We ran r2SCAN with spin–orbit coupling on electron transport in Bi<sub>6</sub>TiO<sub>8</sub>(PO<sub>4</sub>)<sub>2</sub> (C2, No. 5) and found that its absolute Seebeck coefficient S(T = 600 K) at doping level N = 1e+18 cm⁻³ is -739 μV/K, its absolute Seebeck coefficient S(T = 600 K) at doping level N = 1e+19 cm⁻³ is -541 μV/K, its absolute Seebeck coefficient S(T = 600 K) at doping level N = 1e+20 cm⁻³ is -342 μV/K and its absolute Seebeck coefficient S(T = 600 K) at doping level N = 1e+21 cm⁻³ is -140 μV/K.
When PuSeF (P2<sub>1</sub>/m, No. 11) is calculated with r2SCAN shifted to the HSE06 gap, the calculated absorption onset energy minus bandgap is 0.48 eV, the direct optical absorption onset E<sub>onset</sub> at 10 μm⁻¹ is 2.41 eV, the absorption coefficient at 589 nm from direct transitions is 0.037 per μm and the theoretical maximum power conversion efficiency of a 0.5 μm thick solar cell from direct absorption is 12.5 %.
When CaPdAl6 (P4/mmm) is calculated with r2SCAN meta-GGA, the a is 4.230 angstrom and the lattice parameter c is 8.626 angstrom.
We ran r2SCAN meta-GGA on PbSnS<sub>2</sub> (Amm2, No. 38) (+2% biaxial strain in the (001) plane) and found that its hole effective mass m<sub>h</sub>* harmonically averaged over directions is 0.230 m_0.
When C<sub>9</sub>H<sub>7</sub>FeO<sub>4</sub> (P-1, No. 2) is calculated with r2SCAN with spin–orbit coupling, the magnitude of the valence-band spin splitting is 0.00 meV, the valence-band spin-splitting coefficient α is 0.00 eV Å, the magnitude of the conduction-band spin splitting is 0.00 meV and the SOC-induced spin-splitting parameter α (conduction band) is 0.00 eV Å.
When Sc<sub>6</sub>SiS<sub>4</sub> (Cmcm, No. 63) is calculated with r2SCAN meta-GGA, the density of states at the Fermi level is 0.55 per eV per atom.
Experiment gives KYS2 (R-3m) a band gap of 4.01 eV (doped, band edge in photoluminescence excitation). We ran r2SCAN+D3(BJ)-ATM on KYS<sub>2</sub> (R-3m, No. 166) (-1% biaxial strain in the (11-20) plane) and found that its calculated band gap is 2.66 eV.
When Bi<sub>i</sub> in LuBiO<sub>3</sub> (Pnma, No. 62) is calculated with r2SCAN with HSE06 band edges (remark: further charges may be stable), the (5+/3+) CTL above the VBM is 0.43 eV, the (5+/3+) CTL below the CBM is 3.53 eV, the (3+/+) CTL above the VBM is 1.81 eV and the (3+/+) CTL below the CBM is 2.15 eV.
When Im-3m W(110) on I4/mcm Ta2Ni(110) is calculated with r2SCAN+rVV10, the work of separation W<sub>sep</sub> is 5.58 J/m^2, the shortest distance across the interface is 2.55 angstrom and the Φ(W) − Φ(Ta<sub>2</sub>Ni) is 1.07 eV.
When CoFeO(PO4) (Pnma) is calculated with r2SCAN+U, the Curie–Weiss temperature is -367 K.
When RbNaZnS<sub>2</sub> (C2/c, No. 15) is calculated with r2SCAN+rVV10, the effective hole mass parallel to a is 1.5 m_0, the b-axis hole effective mass is 1.6 m_0 and the effective mass of holes along c* is 2.9 m_0.
When N<sub>i</sub> in 3C-SiC (in the growth that favours it most) is calculated with r2SCAN with HSE06 band edges, the charge-state +2 formation energy (E<sub>F</sub> at the VB maximum) is 4.20 eV, the charge-state +1 formation energy (E<sub>F</sub> at the VB maximum) is 4.75 eV, the charge-state 0 formation energy (E<sub>F</sub> at the VB maximum) is 6.32 eV and the charge-state -1 formation energy (E<sub>F</sub> at the VB maximum) is 8.37 eV.